K3OsS4 (I4/mmm), same cell size and shape as Rb3OsS4 by PBEsol -> computed E_g 0.00 eV
Mg3HgS4 (P-43m), +3% biaxial strain in the (110) plane, other dimensions held by PBEsol -> computed E_g 1.64 eV
SrMg2(AsO4)2 (P-1) by HSE06 -> computed E_g 5.66 eV
ordered Sn0.25Ge0.75S (Pm) by HSE06 -> computed E_g 1.51 eV [experiment: Sn0.25Ge0.75S (Pnma): band gap 1.4 eV (nanostructure, diffuse reflectance)]
Br5RbZn2 (C2) by WC -> computed E_g 3.42 eV
N2TaTi (Pmn21), same cell size and shape as TaWN2 by HSE06 -> computed E_g 0.00 eV
Nb2WCN2 (P-6m2), (11-20) surface, 4.4 Å film by HSE06 -> computed E_g 0.00 eV
AlGaSSe2 (Cc) by r²SCAN+rVV10 -> computed E_g 2.68 eV